DFT results

Crystal & Symmetry & Case & experimental value & Method & Remark & ω_max(Γ) [cm⁻¹] \\
\hline
rock-salt sodium bromide & - & -1% strain applied along the [001] axis & NaBr (Fm-3m): highest zone-centre phonon = 135 cm⁻¹ (film, far-infrared transmission) & PBEsol & without LO-TO splitting & 150 \\
BN & F-43m & +1.5% uniaxial strain along [110] & unstrained BN (zinc blende (cubic), F-43m): highest zone-centre phonon = 1056 cm⁻¹ (Raman scattering) & PBEsol & without LO-TO splitting & 1050 \\